Simulation summary

NiWO4 (P2/c), -0.75% biaxial strain in the (010) plane by SCAN+rVV10 (remark: not the ground state) => net spin moment 0.33 μB per atom
Sr₀.₅Pb₀.₅SnO₃/BaTiO₃ interface, coherently strained to (001)-oriented BaTiO₃ by a dielectric-dependent hybrid+SOC (remark: this method failed a lab check: barrier for electrons) => conduction band offset Ec(second layer) − Ec(first layer) -0.464 eV
silver cadmium tin sulfide Ag₂CdSnS₄ (Pc) by r²SCAN+SOC (remark: The undoped crystal's own electrons and holes change the coefficient by 10 μV/K or more up to 10¹⁸ per cm³ at 900 K, and the second set's often at heavier doping and lower temperature too. Those values hang on the gap, and on giving electrons and holes the same relaxation time. r2SCAN usually makes a gap too narrow. HSE06 gives these bands a gap of 1.59 eV) => intrinsic carrier concentration at 600 K 4.1e+15 cm^-3, intrinsic carrier concentration at 900 K 1.7e+17 cm^-3
Ca2Ni3Si2 (Pmma) by r²SCAN => L* value 78, a* (CIELAB colour) 3, b* 4, CIELAB chroma C* 5
Nb-Fe-Co compound Nb₂Fe₃Co (R3̄m) by HSE (remark: doubtful) => single-crystal elastic constant C44 104.1 GPa, Poisson's ratio (Voigt–Reuss–Hill average) 0.311, longitudinal sound velocity vl (polycrystalline) 5.488 km/s, aggregate shear-wave velocity VS 2.872 km/s, ΘD (elastic) 394.5 K
cesium barium uranium sulfide Cs₂Ba₂US₆ (C2/m), calculated at 300 K by r²SCAN+rVV10 => frequency at which the normalised accumulated lattice thermal conductivity for 100 nm crystallites reaches 50% 44 cm^-1, frequency at which the normalised accumulated lattice thermal conductivity for 100 nm crystallites reaches 90% 120 cm^-1
WMoSi2C4 (P3m1), (11-20) surface, 7.7 Å film by r²SCAN => surface energy per unit area 2.12 J/m²
Ba2Au5BiSb2 (P-4m2) by GGA-PBEsol => calculated VBM–CBM gap 0.00 eV
lithium antimonide LiSb₂ (Fm3̄m) by r²SCAN+rVV10 => transport spin polarization (negative if minority spins dominate) 0.00 %, RMS Fermi velocity vF,rms 15.50 10⁵ m/s, smallest unscreened plasma frequency for any polarisation direction 10.03 eV, ρλ figure of merit 7.6 10⁻¹⁶ Ω m², ρ × λ (best axis) 7.6 10⁻¹⁶ Ω m², product of bulk resistivity and mean free path along the least favourable axis 7.6 10⁻¹⁶ Ω m²
mercury scandium iodide HgScI₃ (C2/m) by r²SCAN+rVV10 => mean Hg Bader volume 43.6 Å³, mean Sc Bader volume 11.3 Å³, mean I Bader volume 45.8 Å³
MgAl2S4 (I-4) by r²SCAN => volume 22.1 Å³/atom; vs measured: MgAl2S4 (Pnma): volume 19.10 Å³/atom (diffraction)
barium lead iodide BaPbI (R3̄m) by r²SCAN+D3(BJ) => lowest zone-centre optic mode frequency (negative when imaginary) 36.36 cm^-1